Ga₄CdP₄S (R3m); r²SCAN; volume per atom 21.1 Å³/atom
In₃Ti (I4/mmm); r2SCAN-L; volume per atom 21.3 Å³/atom
Gd₀.₃₇₅Y₀.₆₂₅TiO₃ (Pnma), random substitutional alloy; r2SCAN+U; volume per atom 11.7 Å³/atom
iron(III) antimonate (Cmmm); SevenNet-l3i5 (machine-learned potential); volume per atom 11.5 Å³/atom
CdSn₄S₄Te (I4/m); SG4; volume per atom 24.3 Å³/atom
SnCo₂Fe₅ (R3̄m); r²SCAN; volume per atom 12.4 Å³/atom
Ti₃Hf₂CN₄ (I4mm), ε_biax = -3% in the (110) plane; optB86b-vdW; volume per atom 10.0 Å³/atom
NpKRbBr₆ (P3̄1c); r2SCAN+U; volume per atom 42.3 Å³/atom
CaNTe (P2₁/c); r2SCAN+rVV10; volume per atom 29.6 Å³/atom
Ir₂MoTiY (I4̄m2); r2SCAN+D3(BJ)-ATM; volume per atom 19.1 Å³/atom
Pd₃Na₂O₇ (P1̄); r²SCAN; volume per atom 12.8 Å³/atom
Cu₅Ni₂Al (C2/m), P = 10 GPa; GGA-PBEsol; volume per atom 10.8 Å³/atom
CuPt₅Ag₂ (I4/mmm); PET-OMAD-S (machine-learned potential); volume per atom 14.9 Å³/atom
AuPt₂CaB (Pmm2); r²SCAN; volume per atom 16.4 Å³/atom
tetrachloromethane (I4̄2m); vdW-DF-cx; volume per atom 26.1 Å³/atom
Cu4HfTe4 (I-42m); HSEsol; volume per atom 24.2 Å³/atom
InNi₂Mg₂ (Immm); r²SCAN; volume per atom 16.4 Å³/atom
Ni₈Y₃La (R3m); r²SCAN; volume per atom 15.3 Å³/atom
CrScF₅ (C2/m); r2SCAN+U; volume per atom 14.7 Å³/atom
NaEuP3O9 (P-1); r²SCAN; volume per atom 13.1 Å³/atom
Sn₂GeSi₂C (Cm); PET-OMAD-S (machine-learned potential); volume per atom 20.7 Å³/atom
Zr₂Hf₂C (P4/mmm), (3+3) SL; GGA-PBEsol; volume per atom 18.8 Å³/atom
PdRuSi₄ (R3̄m); r²SCAN; volume per atom 15.4 Å³/atom
Rb2CuAuC4 (Pmmm), at 1.5 GPa; Hartree-Fock+SOC; volume per atom 27.4 Å³/atom
chalcopyrite silver indium telluride; r2SCAN+rVV10; volume per atom 33.4 Å³/atom [lab value: volume 33.02 Å³/atom (diffraction)]
YCo2Ga3 (Cmcm); r²SCAN; volume per atom 15.6 Å³/atom
MoVZr (P3m1); WC; volume per atom 16.6 Å³/atom
CoRuZrSc (P4mm); HISS; volume per atom 16.1 Å³/atom
MgZnAl3 (P21/m); r²SCAN; volume per atom 17.5 Å³/atom
InScN₂ (P2/m); r²SCAN; volume per atom 13.0 Å³/atom
CuAuSe4 (P21/m); r²SCAN; volume per atom 22.6 Å³/atom [lab value: volume 21.67 Å³/atom (diffraction)]
Mo₂SiSe₂S₄ (P2₁/c); r²SCAN; volume per atom 23.9 Å³/atom